Computed values

Calculations on the mercury cadmium oxide HgCd3O4 (Pmn2_1, no. 31) with DFT (r2SCAN) yield an absorptive part of the interband relative permittivity at 3 eV of 2.2 and an absorptive part of the interband relative permittivity at 5 eV of 2.1. With DFT (r2SCAN), we obtain for chalcopyrite CdGeP2 (I-42d) a one-dimensional rms displacement of Cd atoms at 0 K of 0.044 Å, a one-dimensional rms displacement of Ge atoms at 0 K of 0.041 Å and a one-dimensional rms displacement of P atoms at 0 K of 0.049 Å. With DFT (r2SCAN), we obtain for intermetallic ScZrOs2 (331) (Fm-3m, no. 225) a surface energy σ of 2.7 J/m^2. Calculations on intermetallic CaMgAu4 (F-43m, no. 216) with DFT-PBEsol yield a formation enthalpy of -0.5 eV atom⁻¹. Calculations on vacancy-mediated In diffusion on the Ti sublattice in titanium silicide TiSi2 (Fddd, no. 70) (C54) with DFT (r2SCAN) yield an Em along [1 0 1] of 4.07 eV and an upper bound to the energy barrier for migration in three dimensions of 4.20 eV. Calculations on Cd2GeTe4 (I-4, no. 82) (same cell size and shape as Hg2GeTe4) with hybrid DFT (HSE06) yield a softest optical mode frequency at q = 0 (negative if unstable) of 44.94 1/cm. Calculations on C14H17NO3 (Cc) with hybrid DFT (HSE06) yield a theoretical band-gap energy of 4.0 eV. Calculations on substitutional N on the O site (N(O)) in strontium zinc oxide SrZnO2 (Pnma, no. 62) (on the 4c site with fractional coordinates (0.26, 0.25, 0.46)) with r2SCAN with HSE06 band edges yield an emission linewidth at 300 K for hole capture by the -1 charge state of 0.52 eV. In the lab, ZnCr2S4 (Fd-3m) shows a bulk modulus of 96 GPa (300 K, synchrotron powder XRD in a diamond anvil cell with helium). Calculations on spinel ZnCr2S4 (Fd-3m) with BEEF-vdW yield a bulk elastic modulus of 83 GPa. Calculations on intermetallic LaMnAl11 (C2/m, no. 12) with DFT (r2SCAN) yield a magnetic moment of 0.0 μ_B/atom. Calculations on the zirconium titanium copper nitride ZrTi2CuN (P4/mmm, no. 123) with DFT (LDA) (remark: without LO-TO splitting) yield a highest phonon wavenumber at q = 0 (without LO–TO splitting) of 726 1/cm. With r2SCAN+rVV10, we obtain for AuAs3 (I-42d) a theoretical band-gap energy of 0.0 eV. Calculations on intermetallic YTaPt2Sn2 (Pmn2_1, no. 31) with DFT (r2SCAN) yield a slope of Eg versus pressure of 1.0 meV/GPa, a theoretical ∂Eg/∂(ln V) of -0.13 eV, a theoretical direct-gap volume deformation potential aV of -0.60 eV and a bulk modulus −V(∂P/∂V) of 133 GPa. With DFT (r2SCAN), we obtain for Y2RhIr3P4 (P-4m2) a total DOS at the Fermi energy calculated with SOC of 0.43 per eV per atom and a cohesive energy with SOC of 5.74 eV atom⁻¹. With DFT (r2SCAN), we obtain for α-AgSbS2 (C2/c, no. 15) a root mean square displacement (RMSD) of S along the crystallographic a axis at 298 K of 0.130 Å, an rms vibrational amplitude of S in the b direction at 298 K of 0.154 Å and a square root of the c-axis mean-square displacement (MSD) of S at 298 K of 0.134 Å. With DFT (r2SCAN), we obtain for substitutional Nb on the Ga site (Nb(Ga)) in glassy In–Ga–Zn–O (14.3 at.% In, 14.3 at.% Ga, 14.3 at.% Zn and 57.1 at.% O) (site-averaged value, EF = Ev, elemental references A2-type (bcc) Nb and α-Ga) (remark: the same calculation in HSE06 failed its lab check; a learned potential made the glass; only 2 of 6 sites gave a value) a defect formation energy E_f in the 0 charge state of -1.58 eV. Calculations on hexagonal perovskite Ru2CaBa3O9 (0001) (a half-occupied layer of Ca termination above 3 O) with DFT (r2SCAN) yield a magnetic moment within the atomic spheres of the uppermost Ru atoms of 1.33 Bohr magnetons. With DFT-PBEsol, we obtain for TaSc2PO8 (Cmmm, no. 65) (pressurized to 6 GPa) a hole conductivity effective mass (directional harmonic mean) of 2.405 m₀. With DFT (r2SCAN), we obtain for the indium iridium tantalum oxide In7IrTaO8 (F-43m, no. 216) a cell volume per atom of 16 Å³ per atom. Calculations on the tantalum niobium boride Ta2NbB6 (P6/mmm, no. 191) with DFT (r2SCAN) yield a 450 nm reflectance of 67 %, a 550 nm reflectance of 69 %, a 633 nm reflectance of 71 % and a 650 nm reflectance of 71 %. Calculations on Sr2SiSe4 (Pnma, no. 62) with r2SCAN+rVV10 yield a silicon electric field gradient (Vzz) of -0.38 ×10²¹ V/m² and an EFG asymmetry (Si) of 0.35. Calculations on the XPS Ti 2p3/2 signal of strontium titanium oxide Sr4Ti3O10 (I4/mmm, no. 139) with hybrid DFT (HSE06) yield a BE relative to the VBM of 455.45 eV. With r2SCAN+rVV10, we obtain for YLa2B3N6 (P-1, no. 2) a formation enthalpy of -1.6 eV atom⁻¹. Calculations on the manganese boride Mn23B6 (Fm-3m, no. 225) with DFT (r2SCAN) yield a shear modulus of 99 GPa and an E of 225 GPa. Calculations on the barium bismuth sulfide Ba4BiS2 (Cmcm, no. 63) with r2SCAN+rVV10 yield a magnetisation μ0M of 0.042 T and a spin polarization at the Fermi level of 57 %. Calculations on intermetallic La2AgAu (Amm2, no. 38) with revTPSS yield an electronic density of states near the Fermi level (within about 0.2 eV) of 0.896 states/eV per atom and an average band velocity magnitude at EF of 3.131 10⁵ m/s. With DFT (r2SCAN), we obtain for intermetallic La3MgIn (C2/m, no. 12) a magnetic moment of 0.0 μ_B/atom. Calculations on Be2Zn5S4Se3 (R3m) with DFT (r2SCAN) yield a softest optical mode frequency at q = 0 (negative if unstable) of 35.92 1/cm, a direction-averaged lattice contribution to the thermal conductivity at 300 K of 10.68 W/m-K, a phonon thermal conductivity κph in the plane normal to c at 300 K of 12.33 W/m-K, a c-axis lattice thermal conductivity at 300 K of 7.358 W/m-K and an isotopically pure lattice thermal conductivity κ_pure at 300 K, averaged over x, y and z of 11.13 W/m-K. Calculations on intermetallic VCoNi2 (Amm2, no. 38) with DFT (r2SCAN) yield a magnetic moment of 0.0 μ_B/atom. With DFT (r2SCAN), we obtain for Ca3SbBO3 (11-24) (P6_3/mmc, no. 194) a surface energy σ of 0.9 J/m^2. Calculations on NbWSi (Pnma) with DFT (r2SCAN) yield a ρ_calc of 10.87 g/cc, a ⟨dNN⟩ of 2.528 Å, a lattice constant a of 6.780 Å, a unit-cell parameter b of 3.408 Å, a c lattice constant of 8.064 Å and an average nearest-neighbor distance at the 9-coordinate Nb site of 2.825 Å. Calculations on HfV2As (Cmcm) with DFT (r2SCAN) yield an electronic density of states near the Fermi level (within about 0.4 eV) of 0.558 states/eV per atom.